DFT results

1. PuOF (plutonium(III) oxyfluoride) in P4/nmm, No. 129, (100) slab, d_slab = 7.8 Å: HSE06 hybrid DFT (remark: doubtful) surface electron affinity (EA) 1.1 eV
2. T2-MgAl2C2 in P-3m1: full matrix elements in PBEsol, on HSE06's bands mobility of holes computed using the full matrix elements 64 cm² V⁻¹ s⁻¹
3. omeiite (OsAs2) in Pnnm, holes: HSE06 + SOC absolute Seebeck coefficient S(T = 900 K) at doping level N = 1e+18 cm⁻³ 681 μV/K, absolute Seebeck coefficient S(T = 900 K) at doping level N = 1e+19 cm⁻³ 568 μV/K, absolute Seebeck coefficient S(T = 900 K) at doping level N = 1e+20 cm⁻³ 372 μV/K, absolute Seebeck coefficient S(T = 900 K) at doping level N = 1e+21 cm⁻³ 185 μV/K
4. LuVO4 (lutetium vanadate) in Cmcm, No. 63: r2SCAN+D3(BJ)-ATM mean atomic volume 14 Å³/atom; vs experiment: LuVO4 (I41/amd): volume = 12.80 Å³/atom (298 K, diffraction)